Simulation summary

Crystal; Symmetry; Case; observed; Method; Volume [Å³/atom]
Ti₆Fe₇Zn₅; R3̄m; -; -; r2SCAN meta-GGA; 14
Sn3SSe2Te3; P3m1; -; -; rev-vdW-DF2; 28
PrPd2Si2; I4/mmm; -; -; r2SCAN meta-GGA; 18
YCu2In; Pmma; -; YCu2In (Fm-3m): volume = 17.98 Å³/atom (diffraction); r2SCAN meta-GGA; 19
TiSn₄O₁₀; P1̄; -; -; r2SCAN meta-GGA; 12
MoRu4Co; P-6m2; -; -; PET-OMat-S (machine-learned potential); 14
wurtzite cadmium sulphide; -; -; volume = 25.12 Å³/atom (diffraction); revPBE+D3; 25
Ca₂Cu₂In; C2/c; -; -; r2SCAN meta-GGA; 22
Si₃C; Imm2; biaxially strained by -1.5% in the (001) plane; -; r2SCAN meta-GGA; 15
GaAl₃AsBi₃; P3m1; -; -; MACE-MPA-0 (machine-learned potential); 31
TiNbSb; I4/mmm; -; -; DFT (PBEsol); 19
RbNaZn₂As₂; P3̄m1; -; -; DFT-LDA; 23
Ge₅Te₆; R3̄m; -; -; r2SCAN+rVV10; 27
LaEu₃Si₄; Pmm2; -; -; r2SCAN meta-GGA; 25
C₁₄H₁₀N₄Se₄; P1̄; at a pressure of 1 GPa; -; rVV10; 11
Ag₇ZnF₁₂; R3̄; -; -; r2SCAN meta-GGA; 20
Ca2CdZnSe4; Fmm2; -; -; r2SCAN meta-GGA; 30
Sr₄In₃Ga; Pmm2; -; -; r2SCAN meta-GGA; 34
Ag₂Mo₃O₉; P3̄m1; -; -; r2SCAN meta-GGA; 12
Sr4SnGeO8; Cmmm; -; -; rigid-ion Morse (force field); 14
InAl₂N₃; P3̄m1; -; -; PET-OMat-S (machine-learned potential); 10
KBi3O4Cl2; Cmcm; -; -; r2SCAN meta-GGA; 20
yttrium oxyselenide (Y₂O₂Se); P3̄m1; -2% [112̄0] uniaxial strain; -; PET-OMAD-S (machine-learned potential); 17
vanadium monoboride (VB); I4₁/amd; -; VB (Cmcm): volume = 9.16 Å³/atom (295 K, diffraction); DFT-LDA; 9
Cs₂MgSi; Cmcm; -; -; r2SCAN meta-GGA; 42
Ni12Ga3Ge; P4/mmm; -; -; r2SCAN meta-GGA; 11
BeCdZn₂Se₄; R3m; -; -; DFT (PBEsol); 22
silica (SiO₂); C2; +1.5% [100] uniaxial strain; unstrained SiO2 (P3121): volume = 12.62 Å³/atom (diffraction); r2SCAN meta-GGA; 17
RbCuFe(PO4)2; P21/c; -; volume = 12.66 Å³/atom (293 K, diffraction); r2SCAN+U; 13
MgSe; Cmcm; -; -; r2SCAN+rVV10; 22
Hg₃SnSeTe₃; R3m; -; -; DFT (PBEsol); 27
YPSe₄; P1̄; at a pressure of 1 GPa; -; rVV10; 26